Computed values

When ScZrRuCu (F-43m) (on the lattice of ScZrRuIr) is calculated with mBEEF, the D(E) averaged from about 0.2 eV below to about 0.2 eV above E_F is 0.569 states/eV per atom.
We ran r2SCAN meta-GGA on Ca2GaPt2 (Immm) and found that its maximum ρλ over the transport axes is 29.7 ×10⁻¹⁶ Ω m².
We ran DFT (PBEsol) on AlCoPtTi (I-4m2) and found that its calculated bandgap is 0.00 eV.
When cadmium carbodiimide (R-3m) (-0.75% strain applied along the [11-20] axis) is calculated with r²SCAN+rVV10, the calculated E_g (direct) is 2.756 eV.
When holes trapped by the film itself in melt-quenched amorphous SrTiO3 (averaged over sites) is calculated with HSE06 hybrid DFT (remark: this method failed its lab check; a learned potential made the glass), the ε(2+/1+) − E_v is 1.62 eV, the E_c − ε(2+/1+) is 3.19 eV, the ε(1+/0) − E_v is 0.97 eV, the E_c − ε(1+/0) is 3.84 eV, the ε(2+/0) − E_v is 1.29 eV and the E_c − ε(2+/0) is 3.51 eV.
When a vacant Po site in polonium(IV) oxide (Fm-3m) (under the most favorable growth conditions for the defect) is calculated with r²SCAN with HSE06 band edges, the formation energy at the VBM for charge state +4 is 1.22 eV, the formation energy at the VBM for charge state +3 is 1.89 eV, the formation energy at the VBM for charge state 0 is 4.17 eV and the formation energy at the VBM for charge state -4 is 7.24 eV.
When CsCeS3 (C2/m) is calculated with r²SCAN+rVV10, the distance to the convex hull is 84 meV atom⁻¹, the atomisation energy per atom is 4.55 eV atom⁻¹ and the mass density is 4.08 g/cm^3.
We ran r²SCAN+rVV10 on the 189Os Mössbauer resonance in osmium(IV) bromide (Pbca) and found that its Os isomer shift relative to a ¹⁸⁹Ir source is 1.01 mm/s.
When CaI6MgTl2 (Pm) is calculated with vdW-DF3-opt1, the electron band mass is 0.55 m0.
We ran r2SCAN meta-GGA on BiCaO5V (Pbca) and found that its shear modulus μ is 38 GPa and its Young's modulus of elasticity is 98 GPa.
When GeNa2Zn (Cmcm) is calculated with r2SCAN meta-GGA, the incompressibility is 26 GPa.
We ran rVV10 on CO2 (Cmce) (remark: without LO-TO splitting) and found that its maximum zone-center phonon frequency (no LO-TO splitting) is 2294 1/cm. Measurements on CO2 (alpha-CO2 (cubic), Pa-3) find a highest zone-centre phonon of 2344 cm⁻¹ (film, 65 K, infrared transmission spectroscopy).
When Al2O5Sr2 (P-1) is calculated with r2SCAN meta-GGA, the mean atomic volume is 14.7 A^3/atom.
We ran r2SCAN meta-GGA on AuO3Y (R-3c) and found that its mean atomic volume is 12.9 A^3/atom.
We ran r2SCAN meta-GGA on AlGe2Sc2 (P4/mbm) and found that its bare intraband plasma frequency ħω_p is 3.05 eV, its unscreened plasma energy (minimum over polarisation directions) is 2.91 eV, its lowest plasmon excitation energy is 16.49 eV, its fraction of incident sunlight absorbed by an opaque specimen is 47 %, its luminous transmittance of a 10 nm thick film is 17 % and its width of the hyperbolic region is 0.00 eV.
We ran r²SCAN+U on O5SrV2 (Pmmn) and found that its mass density is 4.19 g/cm^3 and its energy above the convex hull of competing phases is -1 meV atom⁻¹.